Calculated properties

r²SCAN run on Ba3In2 (I4/mmm) finished: computed E_g = 0.00 eV
r²SCAN with HSE06 band edges run on Ca2Ta2O7 (C2/m), Ni on Ta's site, in the growth that favours it most (remark: further charges may be stable) finished: defect formation energy with E_F halfway between the VBM and CBM = 2.22 eV
r²SCAN+rVV10 run on In2AlAsP2 (Cc) finished: cell volume per atom = 24.4 A^3/atom
r²SCAN run on Nb2Be17 (R-3m) finished: intensity reflection coefficient at 450 nm = 45 %, intensity reflection coefficient at 550 nm = 48 %, intensity reflection coefficient at 633 nm = 51 %, intensity reflection coefficient at 650 nm = 51 %
r²SCAN run on RbSb(SO4)2 (R32) finished: density-of-states mass of conduction electrons = 13 m₀, N_C (300 K) = 1.2e+21 per cm³, energy distance from the lowest conduction band to the next = 0.00 eV, effective hole mass = 13 m₀, effective hole mass for density of states calculations = 25 m₀, 300 K effective density of valence-band states N_V = 3.1e+21 per cm³
r²SCAN+rVV10 shifted to the HSE06 gap run on RbLi2ScSb2 (P-3m1) finished: n(E ⊥ c) at 589 nm = 3.24, refractive index for 589 nm light polarised parallel to the c-axis = 2.80
r²SCAN+rVV10 run on TiGeTe (P4/nmm) finished: DOS at the Fermi level (SOC included) = 0.25 per eV per atom
HSE06 run on MnF4 (I41md) finished: magnitude of the largest Mn magnetic moment within atomic spheres = 2.43 μ_B
HSE06 run on Mo3Cr3Ga2 (R32) finished: computed E_g = 0.00 eV
r²SCAN+rVV10 run on CrAt3 (R-3) finished: electron band mass = 2.10 m₀
r²SCAN run on RbTiIO6 (P312) finished: zz component of the O electric-field-gradient tensor in its principal axis system = 12.6 ×10²¹ V/m², asymmetry parameter η of the O EFG tensor = 0.10, unsigned quadrupole coupling constant (QCC) of O = 7.81 MHz, maximum oxygen nuclear quadrupole resonance (NQR) frequency = 2.34 MHz
HSE06+SOC run on Zn7P10 (Fdd2), electrons finished: Seebeck coefficient (1e+18 cm⁻³ doping, 600 K) = -598 μV K⁻¹, Seebeck coefficient (1e+19 cm⁻³ doping, 600 K) = -401 μV K⁻¹, Seebeck coefficient (1e+20 cm⁻³ doping, 600 K) = -214 μV K⁻¹
r²SCAN+rVV10 with HSE06 band edges run on trigonal La2O3(0001) on a hexagonal Sr3GaN3(0001) substrate finished: VBM of La2O3 relative to Sr3GaN3 = -1.79 eV, CBM of La2O3 relative to Sr3GaN3 = 2.06 eV
HSE06 run on SrCu2GeS4 (P3221), uniaxial [11-20] strain of +3% finished: cell volume per atom = 21.2 A^3/atom; vs measured: unstrained SrCu2GeS4 (P32): volume = 20.81 Å³/atom (diffraction)
HSE06 run on Pb2SnS3 (Pmmn), -0.5% biaxial strain parallel to (001) finished: computed direct gap E_g,dir = 1.167 eV, E_strained − E_unstrained = 0.584 meV atom⁻¹, mean in-plane stress (negative in compression) = -0.671 GPa
r²SCAN+rVV10 run on perovskite LaLuO3(100) on top of tetragonal SnO2(100) finished: work of separation per unit area = 2.14 J/m2, shortest nearest-neighbour distance across the interface = 2.02 angstrom, interface dipole potential step ΔV = -1.77 eV